First-principles data

| formula | symmetry | system | measured | theory | remark | result |
|---|---|---|---|---|---|---|
| hexagonal Mo₂GaC(0001) on orthorhombic LaYO₃(110) | - | - | - | r²SCAN+rVV10 | this method failed a lab check: work of separation | separation work 1.87 J/m² |
| In2HfO5 | - | (001) film, about 11 Å thick (on the ordered crystal's own axes) | - | hybrid DFT (HSE06) | - | VBM depth below vacuum 7.07 eV |
| Ta2VO6 | P42/mnm | (100) surface, 7.1 Å film | - | DFT (r2SCAN) | not the ground state | surface electron affinity χ 4.61 eV |
| Ti₃CSe | Cmcm | - | - | DFT (r2SCAN) | - | bandwidth of hyperbolic dispersion 0.00 eV; interband ε2 averaged over 800–2500 nm 46 |
| TlHg3Cd3SnSb3Se12 | R3 | (11-20) surface | - | r²SCAN+rVV10 | may be polar | specific surface energy 0.52 J/m² |
| La2Fe2GaGe2Si | P1 | - | - | DFT (r2SCAN) | - | largest atomic magnetic moment 2.61 Bohr magnetons; saturation magnetization 0.00 T; absolute spin polarisation at the Fermi level 0.00 %; energetic preference for ferromagnetism over the lowest-lying alternative ordering -6.5 meV per magnetic atom |
| Fm-3m Cs2TeBr6(111) on F-43m AlP(111)A | - | - | - | r²SCAN+rVV10 with HSE06 band edges | - | hole barrier from Cs₂TeBr₆ into AlP -1.81 eV; electron barrier from AlP into Cs₂TeBr₆ -1.64 eV |
| La₃NiFeS₇ | P6₃ | - | - | DFT (r2SCAN) | - | net spin moment 0.00 μB per atom |
| Ta2Ru3 | I4/mmm | - | - | DFT (r2SCAN) | - | total spin moment M_spin with spin–orbit coupling (SOC) 0.37 μB per formula unit |
| ordered Hf₀.₃Zr₀.₇ | Immm | - | - | DFT (r2SCAN) | - | Im ε_inter at ħω = 0.5 eV 85; Im ε_inter at ħω = 0.75 eV 56; Im ε_inter at ħω = 1 eV 34; Im ε_inter at ħω = 1.25 eV 33; Im ε_inter at ħω = 1.5 eV 27; Im ε_inter at ħω = 2 eV 23 |
| MoNi2Si2 | P4/mbm | - | - | DFT (r2SCAN) | - | heat of formation -0.42 eV per atom |
| Sc₂MgRh₅Si₂ | P4/mbm | - | - | DFT (r2SCAN) | - | occupation n_3d per Sc atom 1.7; occupied Sc 3d band center relative to the Fermi level -2.62 eV; occupation n_4d per Rh atom 8.5; occupied Rh 4d band center relative to the Fermi level -3.00 eV; occupation n_3p per Si atom 2.8; occupied Si 3p band center relative to the Fermi level -4.67 eV |
| strontium orthoplumbate (Sr₂PbO₄) | Pbam | - | volume = 15.47 Å³/atom (diffraction) | DFT (r2SCAN) | - | volume per atom 15.7 Å^3/atom |
| YNbSe₄ | C2/c | ε_biax = +2% in the (010) plane | - | hybrid DFT (HSE06) | - | calculated band gap 0.47 eV |
| Mg₂Al₂S₅ | P3̄m1 | aluminum-site beryllium | - | r²SCAN+rVV10 with HSE06 band edges | further charges may be stable | emission linewidth at 300 K for electron capture by the 0 charge state 0.47 eV |
| orthorhombic BaSi2 | Pnma | at 600 K | - | DFT (r2SCAN) | - | lattice component of thermal conductivity (κl) 0.77 W/(m K); lattice thermal conductivity without isotope scattering 0.78 W/(m K); lattice thermal conductivity at a grain size of 100 nm 0.63 W/(m K); phonon thermal diffusivity Dph 0.56 mm²/s; volumetric specific heat at constant volume 1.37 MJ/(m³ K); heat-capacity-weighted anharmonic linewidth (% of frequency) 7.0 |
| CaY₃Al₂ | Pmma | - | - | DFT (r2SCAN) | - | occupation n_4d per Y atom 2.1; occupied Y 4d band center relative to the Fermi level -1.44 eV; occupation n_3p per Al atom 2.7; occupied Al 3p band center relative to the Fermi level -1.52 eV |
| CdIn4P4Se | R3m | F on Se's site | - | hybrid DFT (HSE06) | further charges may be stable | (+/−) transition level above the valence band 1.21 eV; (+/−) transition level below the conduction band 0.04 eV |
| Hf8ON2 | C2/m | - | - | DFT (r2SCAN) | - | Hf 5d partial density of states at the Fermi level per eV per Hf atom 0.53; O 2p partial density of states at the Fermi level per eV per O atom 0.031; N 2p partial density of states at the Fermi level per eV per N atom 0.043 |
| Ba₂CdBi₂ | Ibam | - | - | r²SCAN+rVV10 | - | energy above the convex hull 6 meV/atom; crystal binding energy relative to isolated atoms 3.12 eV per atom; density ρ 6.80 g/cc; formation energy with SOC -0.935 eV per atom |
| ScHBr₂ | P6₃/mmc | - | - | vdW-DF-C09 | - | heat of formation -1.76 eV per atom |
| Cu4AuBi | F-43m | - | - | DFT (r2SCAN) | - | Cu 3d partial density of states at the Fermi level per eV per Cu atom 0.073; Au 5d partial density of states at the Fermi level per eV per Au atom 0.068; Bi 6s partial density of states at the Fermi level per eV per Bi atom 0.028; Bi 6p partial density of states at the Fermi level per eV per Bi atom 0.36 |
| BaRhSn₄ | Pmma | - | - | DFT (r2SCAN) | - | density ρ 7.05 g/cc; decomposition energy (negative if stable) 127 meV/atom; crystal binding energy relative to isolated atoms 3.81 eV per atom; Fermi-level density of states 0.46 per eV per atom |
| Ta₂Fe₅SiB₂ | P4/mbm | - | - | DFT (r2SCAN) | - | bare intraband plasma frequency ħω_p 1.89 eV; minimum Drude plasma frequency over polarization directions 1.10 eV; solar energy absorption of an opaque layer 48 %; fraction of daylight transmitted by a 10-nm-thick film 16 %; bandwidth of hyperbolic dispersion 0.00 eV; interband ε2 averaged over 800–2500 nm 18 |
| cubic MgAu(111) on hexagonal CaAgP(101̄0) | - | - | - | r²SCAN+rVV10 | this method failed a lab check: work of separation | separation work 1.83 J/m² |
| Ta₂PtS₇ | C2/m | - | - | r²SCAN+rVV10 | - | (ρλ)_max (worst transport axis) 788 ×10⁻¹⁶ Ω m² |
| SrHf2F10 | C2/c | - | - | hybrid DFT (HSE06) | - | ε∞ 2.16; refractive index 1.47; optical anisotropy Δn 0.012; reflectivity below the band gap 0.036; high-frequency polarizability α∞ 12.7 Å³ per formula unit |
| AgMoCl₆ | P1̄ | - | - | hybrid DFT (HSE06) | - | calculated direct band gap 0.27 eV |
| Ti₂FePt | P4/mmm | - | - | DFT (r2SCAN) | - | heat of formation -0.60 eV per atom |
| Ba6PtTi5O18 | P3m1 | - | - | DFT (r2SCAN) | - | energy above the convex hull 0.0 meV/atom; crystal binding energy relative to isolated atoms 6.22 eV per atom; density ρ 6.41 g/cc; formation energy with SOC -3.139 eV per atom |
| Hf₃GeO₈ | I4̄2m | holes in the valence band | - | r²SCAN + SOC | - | maximum S²σ/τ at 300 K 20 ×10¹⁰ W/(m K² s); maximum S²σ/τ at 600 K 39 ×10¹⁰ W/(m K² s); maximum S²σ/τ at 900 K 44 ×10¹⁰ W/(m K² s) |
| Cd3Hg2Zn3S8 | P3m1 | -2% biaxial strain in the (0001) plane | - | PET-MAD-S 1.6+D3(BJ) (machine-learned potential) | - | minimum optical phonon frequency ω_min at the Γ point (imaginary modes negative) 12.79 cm⁻¹ |